Calculations on Mg₂Pt₃Ge (#194) with DFT (r2SCAN) yield a magnitude of e²qQ/h at the Ge site of 39.8 MHz and a highest-frequency Ge NQR line of 6.63 MHz.

Calculations on Sc₂AsPS₈ (#1) with vdW-DF3-opt1 yield a heat of formation of -0.98 eV per atom.

With DFT (r2SCAN), we obtain for Sr₂NiAgSn₄ (#38) a Sr 4d projected DOS at the Fermi level (states/eV per Sr atom) of 0.33, a Ni 3d projected DOS at the Fermi level (states/eV per Ni atom) of 0.51, an Ag 4d projected DOS at the Fermi level (states/eV per Ag atom) of 0.084, a Sn 5s projected DOS at the Fermi level (states/eV per Sn atom) of 0.052 and a Sn 5p projected DOS at the Fermi level (states/eV per Sn atom) of 0.39.

Calculations on LaAg(CO₃)₂ (#15) with an estimate of Ce³⁺'s light (PBEsol ΔSCF and a learned potential's force constants, scaled to measurement) yield an estimated Ce³⁺ 5d→4f emission energy of 3.51 eV.

With DFT (r2SCAN), we obtain for Ce2N2Se (P-3m1) (at 300 K) a 3rd-order/2nd-order force ratio in percent for thermal displacements with classical statistics of 12, a four-phonon percentage of the total scattering rate of heat-carrying phonons of 5 and a coherence contribution to lattice thermal conductivity in percent of 1.

Calculations on Mg₂Zr₃In₃ (#21) with DFT (PBEsol) yield a V/N of 21.8 Å^3/atom.

With G0W0 with spin-orbit coupling, we obtain for K₂TeOF₄ (#63) a calculated energy gap of 8.21 eV.

Calculations on SrPdAgGa2 (P4/nmm) with DFT (r2SCAN) yield a ⟨q_Bader⟩(Sr) of 1.42 e, a ⟨q_Bader⟩(Pd) of -0.76 e, a ⟨q_Bader⟩(Ag) of -0.76 e and a ⟨q_Bader⟩(Ga) of 0.05 e.

With DFT (r2SCAN), we obtain for HfTiN (#109) a bulk modulus B of 187 GPa.

Calculations on YPd₅Al₂ (#139) with DFT (r2SCAN) yield a ⟨q_Bader⟩(Y) of 1.75 e, a ⟨q_Bader⟩(Pd) of -1.13 e and a ⟨q_Bader⟩(Al) of 1.95 e.

Calculations on a randomly mixed alloy of Cd₀.₅Zn₀.₅GeAs₂ (#122) with r2SCAN+rVV10 yield a heat of formation of -0.17 eV per atom.

Calculations on C₉H₈N₂O₆ (#2) with hybrid DFT (HSE06) yield a calculated energy gap of 2.99 eV.

Calculations on Cd₂TeS (#115) (calculated at 300 K) with r2SCAN+rVV10 yield a frequency below which phonons contribute 50% of κ_L of 25 cm-1 and a frequency below which phonons contribute 90% of κ_L of 65 cm-1.

With r2SCAN+rVV10, we obtain for BSeF (#160) a ⟨q_Bader⟩(B) of 1.42 e, a ⟨q_Bader⟩(Se) of -0.55 e and a ⟨q_Bader⟩(F) of -0.87 e.

Calculations on MgMnP4O12 (C2/c) (at 600 K) with r2SCAN+U yield a phonon thermal conductivity of 1.3 W m⁻¹ K⁻¹, an isotope-pure lattice thermal conductivity (LTC) of 1.3 W m⁻¹ K⁻¹, a lattice thermal conductivity including grain-boundary scattering (100 nm grains) of 1.2 W m⁻¹ K⁻¹, a lattice thermal diffusivity of 0.44 mm²/s and a constant-volume heat capacity of 2.86 MJ/(m³ K).

With hybrid DFT (HSE06), we obtain for CaSnTeO₆ (#163) a calculated energy gap of 4.62 eV.